Calculated properties

[r2SCAN+rVV10] C₁₂H₁₀Cu₂N₄O₈ in P2₁/c, No. 14: mean atomic volume = 9.6 Å³/atom; vs observed: volume = 10.39 Å³/atom (293 K, diffraction)
[DFT (r2SCAN)] Sc₆Zr₂CN₆ in Fm3̄m, No. 225: mean atomic volume = 12.6 Å³/atom
[r2SCAN+rVV10] InAsSe in Pnma, No. 62: mean atomic volume = 26.8 Å³/atom
[MACE-MPA-0+D3(BJ) (machine-learned potential)] C₈H₂₆Al₂N₄ in P1̄, No. 2: mean atomic volume = 9.2 Å³/atom